The first electron affinity of hydrogen is 0.75 eV.

Helium has no positive first electron affinity: its atomic anion is unbound.

In the gas phase, lithium has a first electron affinity of 0.62 eV as a free atom.

What is the first electron affinity of beryllium? It is zero or negative, since the atom doesn't bind an extra electron.